Calculated properties

Cu9 K2 Li4 Si5 (space group P4/nmm, no. 129) | r2SCAN | frequency of the lowest-lying optical mode: 16 cm^-1 | maximum phonon frequency ω_max at the Gamma point (no NAC): 468 cm^-1 | frequency of K vibrating in phase with its periodic images: 81 cm^-1
K3 Mo4 O13 (space group I4/mmm, no. 139) | r2SCAN | total magnetic moment per atom: 0.0 μ_B/atom
Al2 Ta1 (space group P6/mmm, no. 191) | TPSS | density of states N(E) averaged over approximately EF ± 0.2 eV: 0.640 states/eV per atom | average vF: 4.019 10⁵ m/s
cubic strontium chloride, +1% biaxial strain in the (001) plane | PBEsol | min. optical phonon freq. at Γ (imag. as negative): 138.0 cm^-1 | directionally averaged lattice thermal conductivity κL at 300 K: 2.504 W/m·K | phonon thermal conductivity perpendicular to the c-axis at 300 K: 2.500 W/m·K | c-axis κ_lat at 300 K: 2.512 W/m·K | orientation-averaged phonon thermal conductivity at 300 K for isotopically pure material: 2.521 W/m·K [experiment: unstrained SrCl2 (Fm-3m): thermal conductivity = 2.3 W/(m K) (300 K), thermal conductivity = 2.11 W/(m K) (ceramic, 300 K, hot-pressed, impure, corrected for 3 vol% TiO2 opacifier)]
S2 Sb1 Ta1 (space group P-6m2, no. 187) | PBEsol (remark: doubtful) | average vF: 7.438 10⁵ m/s
LiAgF4 (space group I-4) | r2SCAN | ρ: 3.74 g/cc | energy above the convex hull of competing phases: 71 meV atom⁻¹ | cohesive energy of the solid: 3.14 eV per atom
zinc-blende cobalt(II) oxide | r²SCAN+U | transport spin polarization for the optimal current direction: 0.0 % | largest altermagnetic band splitting: 0.00 eV | avg. altermagnetic splitting ΔE_avg: 0.000 eV
As2 Fe4 Zr1 (space group P42/mnm, no. 136) | r2SCAN | formation enthalpy: -0.3 eV per atom
B1 Ga3 H16 Li4 (space group Pmm2, no. 25) | r2SCAN | ρ: 1.73 g/cc | energy above the convex hull of competing phases: 32 meV atom⁻¹ | cohesive energy of the solid: 2.62 eV per atom
Al1 B1 P2 (space group P3m1, no. 156), -3% uniaxial strain along [1-100] | PBE | cell volume per atom: 16 Å³/atom
Ca2MnOsO6 (space group P21/c) | PBE | cell volume per atom: 11 Å³/atom
ordered Ta0.5Nb0.5C (space group P4/mmm, no. 123) | MACE-MPA-0 (machine-learned potential) | incompressibility: 362 GPa
Al1 Mo3 (space group Pm-3m, no. 221) | r2SCAN | min. optical phonon freq. at Γ (imag. as negative): 153.7 cm^-1
TlICl (space group P21/c) | r²SCAN+rVV10 | computed E_gap: 2.0 eV
Al2 Cu1 Mg1 (space group Cmcm, no. 63), (001)-oriented surface, 14.1 Å film | PET-MAD-S 1.6 (machine-learned potential) | surface energy: 1.6 J/m2
cubic zinc telluride, +1% biaxial strain in the (111) plane | CHGNet 0.3.0 (machine-learned potential) | cell volume per atom: 30 Å³/atom [experiment: unstrained ZnTe (F-43m): volume = 28.08 Å³/atom (diffraction)]
Sr2VMoO6 (space group I4/m) | r²SCAN+U | formation enthalpy: -2.8 eV per atom
Nb2 O7 Tl2 (space group Imma, no. 74) | HSE06 | total magnetic moment per atom: 0.0 μ_B/atom
ordered Sc0.4In0.4Al0.2N (space group R3m, no. 160), neutral V_{In} (site 2 of 2), 40-atom cell | HSE06+D3(BJ)-ATM (remark: doubtful: the moment doesn't fit the electron count, so bands are partly filled on this k-mesh) | computed widest band gap in the vicinity of the Fermi level: 2.753 eV | computed energy gap between occupied and unoccupied states: 0.000 eV | total magnetic moment per cell: 2 μ_B | largest local spin magnetic moment μ_spin: 0.256 μ_B
Au3 Bi2 Ge1 Li3 (space group Imm2, no. 44) | r2SCAN | minimum principal-axis plasma energy ħω_p,min: 3.90 eV | solar absorptivity of a planar surface: 35 % | plasmonic quality factor −ε1/ε2 at 633 nm: 1.27 | reflectance R at λ = 633 nm: 71 % | luminous transmittance in daylight (10 nm film): 53 % | polarization contrast in reflectance at 633 nm: 4 points
Se1 Te2 Zn3 (space group P3m1, no. 156) | r²SCAN+rVV10 | total magnetic moment per atom: 0.0 μ_B/atom
Bi1 O5 P1 Pb1 (space group C2/m, no. 12), element: O, temperature: 1200, vacancies: 2 | PET-MAD, by classical dynamics (remark: an upper limit) | base-10 logarithm of the oxygen tracer diffusivity D* (or its upper bound) at 1200 K and 2% vacancies on the O sublattice, by MD using a universal MLIP: -7.33 cm²/s | log₁₀ of the MD-simulated 1200 K O ionic conductivity σ (O vacancy fraction 2%, universal MLIP, may be an upper limit): -1.94 S/cm
Ba2 I5 Li1 (space group I4/mcm, no. 140), (112)-oriented surface | r²SCAN+rVV10 | surface energy: 0.3 J/m2
Ga2AlP2Sb (space group P3m1), (11-20) surface, 8.1 Å film | HSE06 | computed lowest direct bandgap: 1.945 eV
Be1 Cu3 Li2 (space group R-3m, no. 166) | r2SCAN | ρ: 4.77 g/cc | energy above the convex hull of competing phases: 33 meV atom⁻¹ | cohesive energy of the solid: 3.14 eV per atom | N(EF): 0.32 per eV per atom
KWO2N (space group Pma2) | r²SCAN+rVV10 | ρ: 7.23 g/cc | energy above the convex hull of competing phases: 81 meV atom⁻¹ | cohesive energy of the solid: 5.71 eV per atom | N(EF): 0.02 per eV per atom
Na2LiPr3Cl12 (space group P3) | r²SCAN+rVV10 (remark: 4f moments left out) | total magnetic moment per atom: 0.0 μ_B/atom
CsNaI2F4 (space group C2/c) | r²SCAN+rVV10 | electric field gradient Vzz at the I site: 210.92 10²¹ V/m² | field-gradient asymmetry (Vxx − Vyy)/Vzz at the I nucleus: 0.03 | ¹²⁷I NQR frequency ν2 (±3/2 ↔ ±5/2): 1052.4 MHz
NiCu2Al5 (space group R3m) | r2SCAN | cell volume per atom: 15 Å³/atom
CuPt-ordered GaAs0.5Sb0.5 | PET-OMAD-S (machine-learned potential) | cell volume per atom: 26 Å³/atom
wurtzite cadmium sulfide (space group P63mc, no. 186) | PBEsol | min. optical phonon freq. at Γ (imag. as negative): 41.81 cm^-1 | directionally averaged lattice thermal conductivity κL at 300 K: 14.53 W/m·K | c-axis κ_lat at 300 K: 14.91 W/m·K | orientation-averaged phonon thermal conductivity at 300 K for isotopically pure material: 15.32 W/m·K [experiment: thermal conductivity = 20 W/(m K) (300 K, approximate), thermal conductivity = 0.2 W/(cm K), or 20 W/(m K) (wurtzite, along c)]
Mn1 Rb2 S2 (space group Ibam, no. 72) | PBE | largest local spin magnetic moment μ_spin: 4.120 μ_B